Calculated properties

With hybrid DFT (HSE06), we obtain for a Si-on-O antisite in amorphous silicon-nitrogen-oxygen (40 at.% Si, 40 at.% N and 20 at.% O) (remark: this method failed its lab check in oxides; a learned potential made the glass) a standard deviation of the thermodynamic transition level ε(+2/+1) with respect to the VBM, over sites of 0.86 eV, a standard deviation of the thermodynamic transition level ε(+1/0) with respect to the VBM, over sites of 0.76 eV, a standard deviation of the thermodynamic transition level ε(0/-1) with respect to the VBM, over sites of 0.43 eV, a standard deviation of the thermodynamic transition level ε(-1/-2) with respect to the VBM, over sites of 0.43 eV, a standard deviation of the thermodynamic transition level ε(+2/0) with respect to the VBM, over sites of 0.64 eV and a standard deviation of the thermodynamic transition level ε(0/-2) with respect to the VBM, over sites of 0.27 eV.
With r2SCAN+rVV10 with HSE06 band edges, we obtain for the interface between CuAu(101) and ZrO$_{2}$($\bar{1}$11) (baddeleyite type) a φ$_{Bn}$ of 1.73 eV.
With DFT (r2SCAN), we obtain for ZnPtSr$_{3}$ [P2$_{1}$/m] a plasma frequency of 3.12 eV, a v$_{F}$,rms of 3.91 ×10⁵ m/s, a product of resistivity and mean free path of 21.9 ×10⁻¹⁶ Ω m², a smallest intraband plasma frequency of 2.87 eV, a maximum Drude plasma frequency of 3.39 eV and an electrical resistivity times electron mean free path (ρ·λ) for transport along the best axis of 20.0 ×10⁻¹⁶ Ω m².
Calculations on Pa$_{4}$Cs$_{3}$O$_{12}$ [Im$\bar{3}$m] with DFT (r2SCAN) yield a N(E$_{F}$) including spin-orbit coupling of 0.19 per eV per atom.
Calculations on LaNi4B [P6/mmm] with DFT (r2SCAN) yield an electron-phonon interaction constant λ$_{el}$-ph of 0.26, a proportion of the total e-ph coupling strength λ carried by the three lowest-lying branches of 16 %, a T$_{c}$ of 0.00 K, a superconducting critical temperature T$_{c}$ (anisotropic calculation) of 0.00 K, a Sommerfeld constant γ including the electron-phonon factor (1 + λ) of 7.2 mJ/(K² mol of formula units) and a density of states at the Fermi level for both spins of 0.40 per eV per atom.
With DFT (r2SCAN), we obtain for La2SiO4 [P21] a volume per atom of 16.6 Å3/atom.
Calculations on Al$_{3}$GaPSb$_{3}$ [Pm] with DFT (r2SCAN) yield a Hill-averaged shear modulus G$_{H}$ of 36.79 GPa, a VRH-averaged elastic modulus E of 92.06 GPa, a Poisson's ratio from the Hill-averaged bulk and shear moduli of 0.251, a calculated Vickers hardness (empirical relation) of 5.556 GPa and a longitudinal wave velocity of the polycrystalline aggregate of 5.119 km s⁻¹.
Calculations on C$_{12}$H$_{17}$OP [P2$_{1}$] with r2SCAN+rVV10 yield a stiffness coefficient c$_{11}$ of 19.0 GPa, a stiffness coefficient c$_{12}$ of 4.9 GPa, a stiffness coefficient c$_{13}$ of 10.7 GPa, a stiffness coefficient c$_{22}$ of 21.7 GPa, a stiffness coefficient c$_{23}$ of 8.9 GPa and a stiffness coefficient c$_{33}$ of 19.7 GPa.
Calculations on C$_{4}$N$_{4}$Te [P2$_{1}$2$_{1}$2$_{1}$] with r2SCAN with spin–orbit coupling yield a band gap E$_{g}$ including spin-orbit coupling (r2SCAN) of 1.68 eV.
With DFT (r2SCAN), we obtain for Ba2SrTeO6 [Fm-3m] (remark: has imaginary modes) a high-frequency dielectric constant of 3.63, a real part of the refractive index of 1.91, a n$_{max}$ − n$_{min}$ of 0.000, a below-bandgap Fresnel reflectance of 0.097, an electronic polarizability of 17.8 Å³ per formula unit and a highest infrared-active longitudinal optical mode frequency of 735 cm^-1.
With DFT (PBEsol), we obtain for NiSrGe$_{2}$ [R$\bar{3}$m] a volume per atom of 19.7 Å3/atom.
With r2SCAN+rVV10, we obtain for YLaS$_{3}$ [P2$_{1}$/m] a stiffness coefficient c$_{44}$ of 42.1 GPa, a stiffness coefficient c$_{55}$ of 30.1 GPa, a stiffness coefficient c$_{66}$ of 31.5 GPa, a stiffness coefficient c$_{15}$ of 2.0 GPa, a stiffness coefficient c$_{25}$ of 4.5 GPa and a stiffness coefficient c$_{35}$ of 2.4 GPa.
With BLYP, we obtain for InAuSc$_{2}$ [P4/mmm] (external pressure of 0.5 GPa) a N(E) within ~0.2 eV of E$_{F}$ of 0.844 states/eV per atom.
With rSCAN, we obtain for TiIr [Pm-3m] (remark: doubtful: it includes the strain energy of another functional's geometry) a formation enthalpy of -0.82 eV/atom.
Calculations on a neutral Ba vacancy in BaAg2Sn3 [P6/mmm] (36-atom cell, from the pure elements) with r2SCAN+SOC (remark: doubtful) yield a formation energy of 2.74 eV.
Calculations on BaSO4 [Pnma] with DFT (PBE) yield a lattice constant b of 5.553 Å and a c-axis length of 7.263 Å. As measured, it has a = 8.884, b = 5.458, c = 7.153 Å (diffraction, on the paper's own axes).
Calculations on a Ca atom occupying a Zr lattice site neighboring a Mg atom occupying a Zr lattice site in monoclinic ZrO$_{2}$ [P2$_{1}$/c] with PBE0 yield a pair binding energy (> 0 is attractive) for Ca$_{Zr}^{2-}$ + Mg$_{Zr}^{2-}$ -> (Ca$_{Zr}$–Mg$_{Zr}$)$^{4-}$ of -0.57 eV.
With DFT (r2SCAN), we obtain for LiNb2Ru3 [P-3m1] a volume per atom of 14.7 Å3/atom.
With r2SCAN+U, we obtain for KTlNpCl6 [P-31c] an EFG tensor eigenvalue V$_{zz}$ for Cl of 5.49 ×10²¹ V/m², an electric field gradient asymmetry η at the chlorine nucleus of 0.43, an absolute value of eQV_zz/h at the chlorine nucleus of 10.8 MHz and a highest-frequency Cl NQR line of 5.58 MHz.
With hybrid DFT (HSE06), we obtain for holes in ErCl$_{3}$ [C2/m] an absolute Seebeck coefficient S(T = 300 K) at doping level N = 1e+18 cm⁻³ of 612 μV/K, an absolute Seebeck coefficient S(T = 300 K) at doping level N = 1e+19 cm⁻³ of 414 μV/K, an absolute Seebeck coefficient S(T = 300 K) at doping level N = 1e+20 cm⁻³ of 223 μV/K and an absolute Seebeck coefficient S(T = 300 K) at doping level N = 1e+21 cm⁻³ of 77 μV/K.
With PBE0, we obtain for F on O's site next to a vacancy of Al in alpha-Al2O3 [R-3c] (remark: v_Al can rearrange into a lower defect) a pair binding energy (> 0 is attractive) for F$_{O}^{+}$ + V$_{Al}^{-}$ -> (F$_{O}$–V$_{Al}$)$^{0}$ of 1.60 eV, a pair binding energy (> 0 is attractive) for F$_{O}^{+}$ + V$_{Al}^{2-}$ -> (F$_{O}$–V$_{Al}$)$^{-}$ of 1.70 eV and a pair binding energy (> 0 is attractive) for F$_{O}^{+}$ + V$_{Al}^{3-}$ -> (F$_{O}$–V$_{Al}$)$^{2-}$ of 1.83 eV.
Calculations on electrons in Ca2SnTe3 [Immm] with r2SCAN with spin–orbit coupling yield a maximum S²σ/τ at 300 K of 33 ×10¹⁰ W/(m K² s), a maximum S²σ/τ at 600 K of 84 ×10¹⁰ W/(m K² s) and a maximum S²σ/τ at 900 K of 120 ×10¹⁰ W/(m K² s).
Calculations on Sn$_{8}$CoLa$_{4}$ [Pmm2] with DFT (r2SCAN) yield a Co spin moment magnitude (with SOC) of 1.35 μB.
With r2SCAN with spin–orbit coupling, we obtain for Sr$_{6}$P$_{3}$N [R$\bar{3}$] (remark: The undoped crystal's own electrons and holes change the coefficient by 10 μV/K or more up to 10¹⁸ per cm³ at 900 K, and the second set's often at heavier doping and lower temperature too. Those values hang on the gap, and on giving electrons and holes the same relaxation time. r2SCAN usually makes a gap too narrow; The holes are so heavy that they may hop rather than move in bands, which the calculation assumes) an undoped conductivity σ divided by scattering time τ at 900 K of 0.0091 ×10¹⁸ per Ω m s.